Calculated properties

At the HSE06 hybrid DFT level, monoclinic (H3O)UVO6 in P2_1/c shows a calculated min. direct gap of 3.92 eV, a calculated E_g^SOC of 3.69 eV and a calculated minimum direct band gap with spin-orbit coupling of 3.69 eV. According to HSE06 hybrid DFT, SnN2Te2 in C2/m has a calculated min. direct gap of 0.68 eV and a calculated E_g^SOC of 0.00 eV. According to HSE06 hybrid DFT, monoclinic NiVO4 in C2/c has a calculated min. direct gap of 2.19 eV, a theoretical density of 4.30 g/cm^3 and an energy relative to the most stable decomposition products of 161 meV/atom. At the HSE06 hybrid DFT level, orthorhombic CdSiP2 in Pca2_1 shows a calculated min. direct gap of 2.22 eV and a calculated E_g^SOC of 2.22 eV. In experiments on CdSiP2 (chalcopyrite, I-42d), the smallest direct gap is 2.65 eV (293 K, thermoreflectance) and the band gap is 2.2 eV (0 K). According to r2SCAN meta-GGA, monoclinic SrCaSc2O5 in P2_1/m has a calculated min. direct gap of 3.52 eV. At the HSE06 hybrid DFT level, monoclinic K2SrMgBr6 in P2_1/c shows a calculated min. direct gap of 5.62 eV, a calculated E_g^SOC of 5.45 eV and a calculated minimum direct band gap with spin-orbit coupling of 5.45 eV. According to r2SCAN+rVV10, trigonal LiInThBr6 in P-31c has a calculated min. direct gap of 2.94 eV and a calculated E_g^SOC of 2.82 eV. According to HSE06 hybrid DFT, trigonal SrInPuO6 in P-31c has a calculated min. direct gap of 3.04 eV. At the HSE06 hybrid DFT level, tetragonal BaSm2PtO5 in P4/mbm (remark: 4f levels left out) shows a calculated min. direct gap of 4.01 eV, a calculated E_g^SOC of 3.75 eV and a calculated minimum direct band gap with spin-orbit coupling of 3.86 eV. According to HSE06 hybrid DFT, NaPbMgCl6 in P-31c has a calculated min. direct gap of 1.94 eV. At the HSE06 hybrid DFT level, monoclinic C12H12CdI2N2 in C2/c shows a calculated min. direct gap of 3.28 eV, a calculated E_g^SOC of 3.00 eV and a calculated minimum direct band gap with spin-orbit coupling of 3.06 eV. At the HSE06 hybrid DFT level, orthorhombic NbSbO4 in Pna2_1 shows a calculated min. direct gap of 3.83 eV and a calculated E_g^SOC of 3.72 eV. Measurements on it find a band gap of 3.1 eV (powder, diffuse reflectance). At the HSE06 hybrid DFT level, rhombohedral CaZrO3 in R-3 shows a calculated min. direct gap of 6.60 eV, a calculated E_g^SOC of 6.56 eV, a theoretical density of 4.37 g/cm^3 and an energy relative to the most stable decomposition products of 7 meV/atom. Measurements on CaZrO3 (perovskite type, Pnma) find a density of 4.621 g/cm³ (X-ray cell volume). At the HSE06 hybrid DFT level, tetragonal K2NiRhF6 in I4/mmm shows a calculated min. direct gap of 2.98 eV. According to HSE06 hybrid DFT, orthorhombic PbBrCl in Pnma has a calculated min. direct gap of 4.55 eV. According to r2SCAN+rVV10, triclinic C14H5AsO5S2W in P-1 has a calculated min. direct gap of 1.74 eV and a calculated E_g^SOC of 1.74 eV. According to HSE06 hybrid DFT, GeSiTe3 in R-3 has a calculated min. direct gap of 1.89 eV. According to HSE06 hybrid DFT, Li5SiP3 in Cc has a calculated min. direct gap of 2.03 eV and a calculated E_g^SOC of 2.01 eV. According to GW (G0W0@r2SCAN), TlNdS2 in R-3m (remark: 4f levels left out) has a calculated min. direct gap of 3.50 eV, a quasiparticle weight at the valence band maximum of 0.77, a quasiparticle residue at the bottom of the conduction band of 0.80, a calculated E_g^SOC of 2.73 eV and a calculated minimum direct band gap with spin-orbit coupling of 3.48 eV. According to PBE0, trigonal Sr2SF2 in P-3m1 has a calculated min. direct gap of 5.40 eV, a calculated E_g^SOC of 5.34 eV, a theoretical density of 3.93 g/cm^3 and an energy relative to the most stable decomposition products of 28 meV/atom. At the HSE06 hybrid DFT level, cubic ScHO in F-43m shows a calculated min. direct gap of 4.99 eV and a calculated E_g^SOC of 4.32 eV. According to r2SCAN+rVV10, monoclinic TaF5 in C2/c has a calculated min. direct gap of 5.84 eV and a calculated E_g^SOC of 5.69 eV. At the HSE06 hybrid DFT level, scheelite-type CaZnF4 shows a calculated min. direct gap of 7.76 eV and a calculated E_g^SOC of 7.76 eV. According to r2SCAN+rVV10, Na2TmSbSe4 in P2/m (remark: 4f levels left out) has a calculated min. direct gap of 1.64 eV, a calculated E_g^SOC of 1.44 eV and a calculated minimum direct band gap with spin-orbit coupling of 1.57 eV. At the r2SCAN meta-GGA level, tetragonal AgMo2SbO8 in I-4 shows a calculated min. direct gap of 2.23 eV and a calculated E_g^SOC of 1.98 eV. At the HSE06 hybrid DFT level, MgNpCl6 in R-3 shows a calculated min. direct gap of 3.36 eV. According to r2SCAN meta-GGA, rhombohedral AgRhS2 in R3m has a calculated min. direct gap of 0.96 eV. According to HSE06 hybrid DFT, ScAlO3 perovskite in Pnma has a calculated min. direct gap of 6.75 eV. According to r2SCAN meta-GGA, monoclinic CuScSnSe3 in P2_1/m has a calculated min. direct gap of 1.25 eV and a calculated E_g^SOC of 0.87 eV. At the HSE06 hybrid DFT level, triclinic BiSbCl6 in P1 shows a calculated min. direct gap of 3.59 eV, a calculated E_g^SOC of 2.68 eV and a calculated minimum direct band gap with spin-orbit coupling of 2.79 eV. At the r2SCAN+U level, monoclinic K2Ni2O3 in P2_1/c shows a calculated min. direct gap of 2.10 eV. According to r2SCAN meta-GGA, K3Th2NpN6 in C2/m has a calculated min. direct gap of 0.82 eV and a calculated E_g^SOC of 0.66 eV.